{"compound": "TlNiInF6", "space_group": "P312, #149", "method": "r²SCAN+U", "volume [Å³/atom]": 17}
{"compound": "SrLa2Al2Ge4", "space_group": "P1, #1", "system": "Cm atomic arrangement", "method": "PBEsol", "volume [Å³/atom]": 23}
{"compound": "MnPd5", "space_group": "Cmmm, #65", "method": "r2SCAN", "volume [Å³/atom]": 15}
{"compound": "HfTi2Re", "space_group": "Immm", "method": "PBEsol", "volume [Å³/atom]": 17}
{"compound": "TlTiHF6", "space_group": "P1, #1", "method": "r2SCAN", "volume [Å³/atom]": 15}
{"compound": "Ca3As4", "space_group": "Fdd2, #43", "method": "r²SCAN+rVV10", "volume [Å³/atom]": 24}
{"compound": "Cu7Sn3", "space_group": "C2/m, #12", "method": "PBEsol", "volume [Å³/atom]": 15}
{"compound": "Ta2Mn", "space_group": "I4/mmm, #139", "method": "HSE06", "volume [Å³/atom]": 16}
{"compound": "21R-carborundum", "method": "r2SCAN", "volume [Å³/atom]": 10, "experiment": "SiC (P3m1): volume = 10.35 Å³/atom (diffraction)"}
{"compound": "MoRu3", "space_group": "Pmmn, #59", "method": "PBEsol", "volume [Å³/atom]": 14}
{"compound": "In4GeP2Te", "space_group": "I-42m, #121", "method": "r2SCAN", "volume [Å³/atom]": 29}
{"compound": "antifluorite Mg2Ge", "space_group": "Fm-3m", "system": "+1% biaxial strain in the (111) plane", "method": "optB88-vdW", "volume [Å³/atom]": 22}
{"compound": "SnPd4In", "space_group": "Cmmm", "method": "OFR2", "volume [Å³/atom]": 16}
{"compound": "SrHOBr", "space_group": "P63mc, #186", "method": "HSE06", "volume [Å³/atom]": 20}
{"compound": "InBN2", "space_group": "R3m, #160", "method": "PET-OMAD-S (machine-learned potential)", "volume [Å³/atom]": 10}
{"compound": "BaSrS2O8", "space_group": "R-3, #148", "method": "r²SCAN+D3(BJ)", "volume [Å³/atom]": 14}